Formula	Symmetry	Case	Method	Coefficient of the T-linear term in the electronic heat capacity [mJ/(mol K²)]	experiment
BaCoZn3	Pm-3m, No. 221	-	PBEsol+DMFT	8.045	-
Co6ZnGaSn4	P6/mmm, No. 191	-	PBEsol+DMFT	75.36	-
MAX-phase Ti2AlN	-	-	PBEsol+DMFT	5.200	Sommerfeld coefficient = 5.92 mJ/(mol K²) (MAX phase, low-temperature heat capacity)
Hf2V2C3N	Pmmm, No. 47	on the lattice of Hf2Ta2C3N	PBEsol+DMFT	10.184	-
NbMoCN	R3m, No. 160	at 5 GPa	PBEsol+DMFT	3.796	-
TiNiSi4	R-3m	-	PBEsol+DMFT	5.610	-
Pd4NiAu	P4/mmm, No. 123	-	PBEsol+DMFT	39.858	-
gamma′-TaCo3	-	-0.75% biaxial strain in the (001) plane	PBEsol+DMFT	11.236	-
MgMoN2	R-3m	-	PBEsol+DMFT	3.760	-
LaPdSn	P-62m, No. 189	(10-10) face, 6.6 Å film	PBEsol+DMFT	7.281	-
Ta4TiC5	Immm, No. 71	-	PBEsol+DMFT	7.26	-
Mg4Sc4CoNi	Cmmm, No. 65	-	PBEsol+DMFT	18.96	-
FeCo2Al4	I4/mmm, No. 139	-	PBEsol+DMFT	16.478	-
KNi2Se2	I4/mmm, No. 139	-	PBEsol+DMFT	22.095	Sommerfeld coefficient = 44 mJ/(mol K²) (with a mass enhanced only at low temperatures, from 2 to 10 K, by heat capacity, on a powder)
Ru3RhCo6	P3m1, No. 156	+1.5% uniaxial strain along [1-100]	PBEsol+DMFT	106.0	-
Ti2MoWPt2Al10	Fmm2, No. 42	at 5 GPa	PBEsol+DMFT	22.51	-
HfMoSn2Se8	C2/m, No. 12	-2.25% biaxial strain in the (010) plane, other dimensions held	PBEsol+DMFT	34.52	-
AgCuBr6	P312, No. 149	-	PBEsol+DMFT	11.696	-
V2CSe2	R-3m, No. 166	-	PBEsol+DMFT	3.775	-
Ni2GeS4	Fd-3m, No. 227	+3% biaxial strain in the (001) plane	PBEsol+DMFT	23.303	-
NiVO4	P2/c, No. 13	-	PBEsol+DMFT	31.458	-
Ti5Cu6Al	Immm	-	PBEsol+DMFT	68.48	-
Fe6C3N2	R-3m, No. 166	-	PBEsol+DMFT	44.05	-
ZrNi2Cd5	I4/mmm, No. 139	-	PBEsol+DMFT	10.944	-
ZrTi2Mo	P4/mmm, No. 123	-	PBEsol+DMFT	17.796	-
TiCo2Sn	P4/mmm, No. 123	-	PBEsol+DMFT	26.448	-
BaRuIn3	Pm-3m, No. 221	-	PBEsol+DMFT	9.875	-
BaFeRhAs2	I-4m2, No. 119	-	PBEsol+DMFT	8.590	-
HfTi5Zr2O2	I4/mmm	-	PBEsol+DMFT	21.77	-
MgSc2Fe	P4/mmm, No. 123	-	PBEsol+DMFT	5.064	-
MoNiAg2Al6	Amm2, No. 38	-3% uniaxial strain along [100], other dimensions held	PBEsol+DMFT	7.93	-
PtNi3	R-3m, No. 166	-	PBEsol+DMFT	63.88	-